formula  space group  functional  result  experimental value
Li3CuFe2O6  C2/m  DFT-HSE06  highest Fe on-site moment magnitude within atom-centered spheres 4.03 μ_B; highest Cu on-site moment magnitude within atom-centered spheres 1.06 μ_B; highest O on-site moment magnitude within atom-centered spheres 0.41 μ_B  -
mcbirneyite (copper(II) orthovanadate)  -  DFT-HSE06  highest Cu on-site moment magnitude within atom-centered spheres 0.76 μ_B  -
NiPdAu2O4  C2/m, monoclinic  DFT-HSE06  highest Ni on-site moment magnitude within atom-centered spheres 1.70 μ_B  -
BaLa3Mn4O10  Cc  DFT-HSE06  highest Mn on-site moment magnitude within atom-centered spheres 4.05 μ_B  -
Na2AgMnCl5  Cmc2_1, orthorhombic  DFT-HSE06  highest Mn on-site moment magnitude within atom-centered spheres 4.44 μ_B  -
MnInBr2Cl  P2_1/m, monoclinic  DFT-HSE06  highest Mn on-site moment magnitude within atom-centered spheres 4.45 μ_B  -
CuFeCl4  P-42c, tetragonal  DFT-HSE06  highest Fe on-site moment magnitude within atom-centered spheres 3.91 μ_B; highest Cl on-site moment magnitude within atom-centered spheres 0.14 μ_B; highest Cu on-site moment magnitude within atom-centered spheres 0.12 μ_B  -
FrHfCl14  P1, triclinic  DFT-HSE06  highest Cl on-site moment magnitude within atom-centered spheres 0.21 μ_B  -
Fe2P2O7 (ferrous pyrophosphate)  P2_1/c, monoclinic  DFT-HSE06  highest Fe on-site moment magnitude within atom-centered spheres 3.52 μ_B  -
Sr3BiO6  P21/c  DFT-HSE06  highest O on-site moment magnitude within atom-centered spheres 0.27 μ_B  -
Sr2LaMn3O9  C2/c, monoclinic  DFT-HSE06  highest Mn on-site moment magnitude within atom-centered spheres 3.06 μ_B  -
CsMnBr3 (cesium manganese bromide)  P6_3/mmc, hexagonal  DFT-HSE06  highest Mn on-site moment magnitude within atom-centered spheres 4.54 μ_B  ordered moment = 3.3 μB (for Mn, neutron diffraction)